First-principles data

Q: What does HSE06 give for LiMnPaS$_{4}$ (Imma)?
A: The computed E$_{g}$ is 2.00 eV.

Task: estimate the LDA result for Sr$_{3}$Al$_{3}$Si$_{2}$SbO$_{14}$ (P321).
Answer: electron effective mass m* 0.47 m_0

Q: What does r2SCAN give for ScTi3Mn8 (C2/m)?
A: The bulk modulus is 58 GPa.

Task: estimate the SG4 result for Nb$_{2}$Sn$_{3}$SSe$_{9}$ (P3m1) (+1.5% biaxial strain in the (0001) plane).
Answer: density of states within about 0.4 eV of the Fermi energy 0.324 states/eV per atom

Q: What does r2SCAN give for beryllium nitride (Be$_{3}$N$_{2}$) (P6$_{3}$/mmc)?
A: The electron effective mass m* is 0.35 m_0.

Q: What does r²SCAN+rVV10 give for Fr$_{2}$RbEuCl$_{6}$ (R$\bar{3}$m)?
A: The basal-plane hole effective mass is 4.0 m_0 and the hole effective mass along the c axis is 11 m_0.

Task: estimate the PET-OMat-S (machine-learned potential) result for Ir$_{2}$Pt (Cmcm).
Answer: enthalpy of formation 0.06 eV atom⁻¹

Q: What does PBEsol give for MgLaPd2Ga (I-4m2)?
A: The bulk modulus is 91 GPa.

Q: What does HSE06 give for CuSeCl (Cmce)?
A: The size of the largest magnetic moment inside any copper atomic sphere is 0.33 μ_B and the size of the largest magnetic moment inside any selenium atomic sphere is 0.17 μ_B.

Task: estimate the r2SCAN result for CoRh$_{4}$Ir$_{4}$ (I4/mmm).
Answer: mean net atomic charge of Co from Bader analysis 0.53 e, mean net atomic charge of Rh from Bader analysis 0.01 e and mean net atomic charge of Ir from Bader analysis -0.15 e

Q: What does r²SCAN+rVV10 give for C$_{12}$H$_{11}$CdCl$_{2}$N$_{5}$O$_{3}$ (P$\bar{1}$)?
A: The nearest-neighbour H–Cl distance is 2.32 Å.

Task: estimate the r2SCAN result for cubic SRO (Pm$\bar{3}$m).
Answer: μ_Ru 1.17 μ_B and μ_O 0.18 μ_B
Experimentally, SrRuO3 (Pnma) has an ordered moment of 1.4 μB (for Ru, neutron powder diffraction).

Q: What does r²SCAN+U and HSE06 give for Na$_{5}$MnO$_{4}$ (Pmn2$_{1}$)?
A: The optical permittivity ε$_{opt}$ is 2.91, the lattice contribution to the static dielectric constant is 5.74, the refractive index is 1.71, the birefringence is 0.068, the sub-gap reflectivity R is 0.068 and the α$_{e}$ is 12.4 Å³ per formula unit.

Q: What does r²SCAN+rVV10 give for the Ni(001)–baddeleyite-structured HfO$_{2}$($\bar{1}$11) interface (remark: this method failed a lab check: a work of adhesion's change between two substrates)?
A: The work of separation (WoS) is 1.67 J/m², the W$_{ad}$ (capped at 2γ_metal) is 1.67 J/m² and the Young contact angle θ$_{Y}$ is 115 deg.

Task: estimate the r²SCAN+rVV10 with HSE06 band edges result for Cmcm ZrSi(010) on I-4 Cu2ZnSnSe4(100) (remark: this method failed a lab check: a barrier's change between two metals on one substrate).
Answer: n-SBH 0.12 eV and p-SBH 0.65 eV

Task: estimate the r²SCAN+D4 result for Nb$_{3}$Te$_{2}$Br$_{4}$ (C2/m).
Answer: shear modulus 17 GPa and Young's modulus (Y) 42 GPa

Task: estimate the r2SCAN result for SrCa$_{2}$WN$_{4}$ (Pmn2$_{1}$).
Answer: dimensionless Fröhlich coupling strength for electrons 1.64, polaronic binding energy of a conduction electron 98 meV, conduction-band polaron mass 1.1 m_0 and average LO phonon energy 59 meV

Q: What does PBEsol give for Sc$_{2}$GaN (P6$_{3}$/mmc)?
A: The bulk modulus is 117 GPa.

Q: What does vdW-DF2 give for Fe$_{3}$Al$_{2}$Si$_{4}$ (Cmcm)?
A: The enthalpy of formation is -0.15 eV atom⁻¹.

Task: estimate the r²SCAN+U result for FeCrV$_{4}$O$_{12}$ (C2).
Answer: energy above the convex hull 48 meV/atom and volumetric mass density 3.55 g/cm^3

Task: estimate the r²SCAN+U result for Li$_{6}$Ni$_{9}$FeO$_{20}$ (P$\bar{1}$).
Answer: maximum local magnetic moment 3.91 μ_B, saturation magnetisation μ_0M_s 0.00 T and min(E$_{non}$-FM) − E$_{FM}$ -9 meV per magnetic atom

Task: estimate the HSE06 + spin-orbit coupling result for holes in Sc3VO7 (C2221).
Answer: Seebeck coefficient at 900 K and a carrier concentration of 1e+18 cm⁻³ 775 μV K⁻¹, Seebeck coefficient at 900 K and a carrier concentration of 1e+19 cm⁻³ 576 μV K⁻¹, Seebeck coefficient at 900 K and a carrier concentration of 1e+20 cm⁻³ 380 μV K⁻¹ and Seebeck coefficient at 900 K and a carrier concentration of 1e+21 cm⁻³ 199 μV K⁻¹

Q: What does r2SCAN give for amorphous Sn56Mg23Zn16W5 oxide (remark: a learned potential made the glass)?
A: The static relative permittivity is 13.429.

Task: estimate the r²SCAN + spin-orbit coupling result for Hf$_{2}$FeCo$_{3}$ (R$\bar{3}$m).
Answer: iron orbital moment m$_{orb}$ for S ∥ c 0.077 μ_B, cobalt orbital moment m$_{orb}$ for S ∥ c 0.094 μ_B, μ$_{orb}$ of Fe (spins ∥ a) 0.044 μ_B and μ$_{orb}$ of Co (spins ∥ a) 0.098 μ_B